Simulation summary

Q: What does PBEsol give for hexagonal nickel carbodiimide (NiCN₂) [P6̄m2] (at p = 8 GPa)?
A: The V/N is 8.6 Å³ per atom.
Experimentally, NiCN2 (P63/mmc) at ambient pressure has a volume of 9.98 Å³/atom (293 K, diffraction).

Q: What does r2SCAN give for monoclinic hafnium rhodium arsenide Hf₂RhAs [P2₁/m]?
A: The electron occupation of the 5d subshell per hafnium atom is 2.9, the occupied Hf 5d band center relative to the Fermi level is -2.57 eV, the electron occupation of the 4d subshell per rhodium atom is 8.2, the occupied Rh 4d band center relative to the Fermi level is -3.19 eV, the electron occupation of the 4s subshell per arsenic atom is 1.5 and the occupied As 4s band center relative to the Fermi level is -12.18 eV.

Q: What does PET-MAD-S 1.6 (machine-learned potential) give for Bi3O4At [P4/mmm]?
A: The elastic tensor component C44 is 26.34 GPa, the Poisson's ratio (Voigt–Reuss–Hill average) is 0.263, the speed of sound (longitudinal, polycrystalline) is 3.532 km/s, the transverse elastic wave velocity in the polycrystal is 2.002 km/s and the θ_D from elastic constants is 245.0 K.

Task: estimate the r2SCAN result for cubic iridium ditelluride (IrTe₂) [Pa3̄].
Answer: total magnetic moment per atom 0.00 μ_B/atom

Q: What does r2SCAN give for KFeTiS3 [Cmcm]?
A: The maximum integrated spin magnetization within an atomic sphere is 3.02 μB.

Q: What does HSE06 give for tetragonal cadmium copper iodide CdCu₂I₄ [I4̄2m]?
A: The V/N is 34.3 Å³ per atom.

Task: estimate the r²SCAN with HSE06 band edges result for a potassium vacancy (VK) in tetragonal KH₄F₅ [I4₁/a] (remark: further charges may be stable).
Answer: zero-phonon line energy E_ZPL for capture of an electron by the defect with charge 0 6.00 eV, reorganisation energy λ for electron capture by a centre of charge 0 3.64 eV, free-to-bound emission peak (radiative electron capture, initial q = 0) 2.36 eV and photoluminescence linewidth at 300 K for recombination of a conduction-band electron with the defect in charge state 0 1.76 eV

Task: estimate the PBEsol result for cubic CdHe₂HfF₆ [Fm3̄m] (lattice fixed to that of CdHe₂TiF₆).
Answer: lowest ω_opt(Γ) (< 0 if imaginary) -96.84 cm^-1, average electronic part of the relative permittivity 2.173, orientationally averaged refractive index in the long-wavelength limit 1.474 and extraordinary minus ordinary refractive index 0.000

Task: estimate the r2SCAN result for hexagonal silica (SiO₂) [P6₅22].
Answer: calculated E_g (direct) 6.52 eV
Measurements on SiO2 (P42/mnm) find an optical gap of 8.75 eV (single crystal, 290 K, optical absorption threshold).

Task: estimate the r²SCAN+rVV10 result for hexagonal barium manganese bismuth oxide Ba₂Mn₂Bi₂O [P6₃/mmc] (for T = 600 K).
Answer: single-grain lattice thermal conductivity κ_l (a axis, 100 nm grain) 1.4 W m-1 K-1, grain-interior phonon thermal conductivity parallel to b at 100 nm grain size 1.4 W m-1 K-1 and lattice thermal conductivity κ_L of an individual 100 nm crystallite along the c axis 1.2 W m-1 K-1

Q: What does r²SCAN+rVV10 give for trigonal ordered Sr₀.₅Ca₀.₅AgSb [P3̄m1]?
A: The energy above the ground-state hull is 10 meV/atom, the E_coh is 3.51 eV/atom, the theoretical density is 6.12 g cm⁻³ and the formation energy with SOC is -0.828 eV/atom.

Task: estimate the r²SCAN+rVV10 result for NaClO2·3H2O [P-1].
Answer: energy above the ground-state hull 96 meV/atom, E_coh 3.35 eV/atom and theoretical density 1.85 g cm⁻³